composition, source, NMR chemical shift [ppm]
"SrCl2 (Fm-3m, relative to aqueous SrCl₂, by strontium-87 NMR, for Sr)", lab-measured, 46